DFT results

r²SCAN gives La2CuGa10 (space group I4/mmm) a reflectance at a wavelength of 450 nm of 64 %, a reflectance at a wavelength of 550 nm of 63 %, a reflectance at a wavelength of 633 nm of 64 % and a reflectance at a wavelength of 650 nm of 65 %.
r²SCAN gives Sn₂GaPd₆ (space group P6̄2m) a DOS at the Fermi level (SOC included) of 0.33 per eV per atom.
r²SCAN gives Ru₂Y₂B₂C (space group C2/m) an optical absorption per unit volume of a small spherical particle in water between 400 and 700 nm of 13 μm²/μm³ and an optical absorption per unit volume of a small spherical particle in water between 700 and 1350 nm of 6.1 μm²/μm³.
r2SCAN, against HSE06's band edges predicts that an interstitial fluorine atom (Fᵢ) in Lu₂Si₂O₇ (space group P4₃2₁2) has a donor CTL below the CB minimum of 5.36 eV, a deepest defect transition level, from the nearer of the VBM and CBM of 1.87 eV and an acceptor charge transition level referenced to the VBM of 1.87 eV.
r²SCAN gives Cu₃PtY₂ (space group Pmm2) a bulk resistivity times mean free path along the axis where the product is largest of 16.4 ×10⁻¹⁶ Ω m².
r²SCAN predicts that gillespite (FeBaSi₄O₁₀) has a G (polycrystalline average) of 28.5 GPa, a polycrystalline elastic modulus E of 77.2 GPa, an elastic stiffness coefficient c11 of 166 GPa, an elastic stiffness coefficient c12 of 97.8 GPa, an elastic stiffness coefficient c13 of 60.5 GPa and an elastic stiffness coefficient c33 of 93.5 GPa.
r2SCAN+rVV10 gives C₆H₂₀CuN₄O₆ (space group P1̄) an atomic volume of 8 Å^3/atom. When C6H20CuN4O6 (P-1) is measured, the volume is 8.40 Å³/atom (167 K, diffraction).
r2SCAN0 gives Nb₃CuO₈ (space group P2₁/c) a calculated lowest direct bandgap of 2.97 eV. As measured, Nb3CuO8 (P21/c) has a smallest direct gap of 1.45 eV (powder, optical absorption edge).